Compound; Space group; System; experimental value; Method; Remark; Result
TaW2Ti; Imm2; -; -; DFT-PBEsol; -; theoretical band gap 0.0 eV
LaUO2Cl2; P4mm; -; -; r2SCAN+U; -; volume 19 Å³ per atom
Bi2Se2S; R3m; F on Se's site, site 3a at 0 0 0.39; -; hybrid DFT (HSE06); -; "transition level above valence band (+1/0) 1.11 eV; transition level below conduction band (+1/0) 0.00 eV"
LaPdRhY; Amm2, no. 38; -; -; DFT (r2SCAN); -; "mean Bader basin volume (La) 22.1 Å³; mean Bader basin volume (Y) 16.3 Å³; mean Bader basin volume (Rh) 27.4 Å³; mean Bader basin volume (Pd) 26.3 Å³"
Au10BiCa; Pmmm, no. 47; -; -; DFT (r2SCAN); -; "colour CIELAB (L*) 81; colour CIELAB (a*) 4; colour CIELAB (b*) 10; colour CIELAB (C*) 11"
a-SiO2/largely crystalline HfO2 stack with a dipole layer of SrO_x; -; -; -; DFT (r2SCAN); a learned potential made the glass; "threshold shift -1.185 V; added thickness 2.494 Å; energy per cation from its crystalline oxide -1.095 eV"
TaW3; Immm; -; -; DFT (r2SCAN); -; "compliances at 0 K (S11) 2.56 1/TPa; compliances at 0 K (S22) 3.04 1/TPa; compliances at 0 K (S33) 3.09 1/TPa; compliances at 0 K (S12) -0.68 1/TPa; compliances at 0 K (S13) -0.71 1/TPa; compliances at 0 K (S23) -1.21 1/TPa"
Ag2CdS3SeSn; P1, no. 1; -; -; the Bethe-Salpeter equation for an X-ray absorption spectrum (on r2SCAN's bands); -; cross-section at the first peak of the S K edge by the Bethe-Salpeter equation 0.17 Mb
CsHO; Cmc2_1, no. 36; (001)-plane biaxial strain: -1.5%; -; DFT (r2SCAN); -; "longest distance from H to its first shell of neighbours 0.971 Å; strain normal to the (001) plane 1.630 %"
N2OSrW; P1, no. 1; valence-band holes; -; r2SCAN+SOC; The undoped crystal's own electrons and holes change the coefficient by 10 μV/K or more up to 10¹⁹ per cm³ at 900 K, and the second set's often at heavier doping and lower temperature too. Those values hang on the gap, and on giving electrons and holes the same relaxation time. r2SCAN usually makes a gap too narrow. HSE06 gives these bands a gap of 1.41 eV; "highest power factor over relaxation time (300 K) 14 ×10¹⁰ W/(m K² s); highest power factor over relaxation time (600 K) 26 ×10¹⁰ W/(m K² s); highest power factor over relaxation time (900 K) 37 ×10¹⁰ W/(m K² s)"
NaO4V2; Pmmn, no. 59; -; -; PBEsol+DMFT at 600 K, paramagnetic; -; "largest instantaneous local moment along one axis by DMFT 2.14 μB; paramagnet's largest lasting local moment along one axis by DMFT 1.87 μB; gap of the paramagnet by DMFT 0.29 eV"
AlGaS3; Cc, no. 9; valence-band holes; -; r2SCAN+SOC; -; "highest power factor over relaxation time (300 K) 13 ×10¹⁰ W/(m K² s); highest power factor over relaxation time (600 K) 26 ×10¹⁰ W/(m K² s); highest power factor over relaxation time (900 K) 33 ×10¹⁰ W/(m K² s)"
Cmcm TaB(111) on R-3m GaGeTe(0001); -; -; -; r2SCAN+rVV10; this method failed a lab check: work of separation; work of separation 0.89 J/m²
CoCr4MgO8; I-4m2, no. 119; 600 K; -; r2SCAN+U; -; "median free path (heat carriers) 90 nm; median speed (heat carriers) 4.2 km/s; median lifetime (heat carriers) 18 ps"
Ba2N8SrU3; R3m, no. 160; -; -; DFT (r2SCAN); -; bulk modulus 82 GPa
InGaAs2(100) [P-4m2] [zincblende (110)]/LaOBr(001) [P4/nmm], fit 2; -; -; -; r2SCAN+rVV10 with HSE06 band edges; -; "valence offset (film less substrate) 2.92 eV; conduction offset (film less substrate) -1.55 eV"
orthorhombic Cl2Pb; -; -; volume = 25.91 Å³/atom (diffraction); DFT-PBEsol; -; volume 26 Å³ per atom
Cr3FeMo2; R-3m, no. 166; -; -; optPBE-vdW; -; density of states within about 0.2 eV of the Fermi level 1.451 states/eV per atom
ZnAl2Te4; I-4; interstitial H; -; hybrid DFT (HSE06); -; "transition level above valence band (+1/-1) 1.13 eV; transition level below conduction band (+1/-1) 1.31 eV"
C14H32Br6P2Se; P-1, no. 2; -; -; r2SCAN+rVV10; -; "field gradient Vzz (P) 10.5 ×10²¹ V/m²; field gradient's asymmetry (P) 0.29; field gradient Vzz (Se) -101 ×10²¹ V/m²; field gradient's asymmetry (Se) 0.04"
NbSi; Pnma; (211) surface; -; DFT (r2SCAN); -; work function 4.2 eV
C8H17N3O4; P21; -; -; r2SCAN+rVV10; -; "electrons per atom (filled shells, C 2p) 2.6; band centre from the valence band top (filled shells, C 2p) -4.95 eV; electrons per atom (filled shells, H 1s) 0.6; band centre from the valence band top (filled shells, H 1s) -5.20 eV; electrons per atom (filled shells, O 2p) 4.7; band centre from the valence band top (filled shells, O 2p) -3.41 eV"
Be2Se3Zn; Cc, no. 9; H_i; -; r2SCAN with HSE06 band edges; -; "transition level above valence band (+1/-1) 1.57 eV; transition level below conduction band (+1/-1) 1.97 eV"
Li3AsO4; Pmn21; electrons; -; HSE06+SOC; -; "highest power factor over relaxation time (300 K) 3.1 ×10¹⁰ W/(m K² s); highest power factor over relaxation time (600 K) 8.7 ×10¹⁰ W/(m K² s); highest power factor over relaxation time (900 K) 16 ×10¹⁰ W/(m K² s)"